We ran r2SCAN on Sc2Ru5B2As [P4/mbm] and found that its EFG asymmetry parameter η at the As site is 0.00, its magnitude of the As quadrupole coupling constant is 77.4 MHz and its maximum arsenic nuclear quadrupole resonance (NQR) frequency is 38.7 MHz.
We ran PBEsol on orthorhombic PdSr$_3$Ba$_2$ [#71] (-1.6% (001) biaxial strain) and found that its volume per atom is 46.3 A^3/atom.
We ran r2SCAN+U on cupromolybdite (Mo$_2$Cu$_3$O$_9$) and found that its volume per atom is 13.9 A^3/atom. When Mo2Cu3O9 (Pnma) is measured, the volume is 13.74 Å³/atom (diffraction).
When monoclinic Na$_3$AlP$_2$O$_8$ [#12] is calculated with r2SCAN, the electron density-of-states effective mass is 0.49 m₀, the effective conduction band density of states (300 K) is 8.7e+18 cm^-3, the gap to the next-higher conduction band is 2.95 eV, the m$_h$ is 2.0 m₀, the m$_{dh}$* is 2.7 m₀ and the effective valence band density of states (300 K) is 1.1e+20 cm^-3.
When amorphous As23Sb21S56 is calculated with r2SCAN+D3 (remark: a learned potential made the glass), the formation energy is -0.132 eV/atom.
When NiAs-type titanium arsenide is calculated with r2SCAN, the intrinsic resistivity at 300 K is 34.2 uOhm cm.
We ran MACE-MPA-0 (machine-learned potential) on CuPTe₃ [No. 136] (remark: without LO-TO splitting) and found that its ω$_{max}$(Γ) is 304 cm-1.
We ran r2SCAN on orthorhombic Li$_2$OHI [#62] and found that its one-dimensional r.m.s. amplitude of vibration of lithium atoms at 298 K is 0.182 Å, its one-dimensional r.m.s. amplitude of vibration of oxygen atoms at 298 K is 0.156 Å, its one-dimensional r.m.s. amplitude of vibration of hydrogen atoms at 298 K is 0.229 Å and its one-dimensional r.m.s. amplitude of vibration of iodine atoms at 298 K is 0.178 Å.
We ran r2SCAN+rVV10 on the point defect $\mathrm{C_{N}}$ in orthorhombic AuLi$_7$N$_2$ [#65] (1 in every 12 substituted) and found that its ΔE$_{sub}$ is 3.84 eV.
We ran r2SCAN on trigonal Zr$_3$HfAs$_4$ [#156] and found that its centre of gravity of the occupied As 4p states with respect to the Fermi energy is -3.91 eV.
We ran r2SCAN+rVV10 on BaSrMgAsP [Cmc21] and found that its principal component of the electric field gradient at the barium site is 9.56 ×10²¹ V/m², its EFG asymmetry parameter η at the Ba site is 0.60, its magnitude of the Ba quadrupole coupling constant is 54.6 MHz, its maximum barium nuclear quadrupole resonance (NQR) frequency is 28.9 MHz, its principal component of the electric field gradient at the strontium site is 4.97 ×10²¹ V/m² and its EFG asymmetry parameter η at the Sr site is 0.20.
We ran RPA on Nb2CAs MAX phase [P63/mmc] (on the r2SCAN structure) and found that its bulk modulus B is 216 GPa. Experimentally, Nb2CAs (P63/mmc) has a bulk modulus of 224 GPa (MAX phase).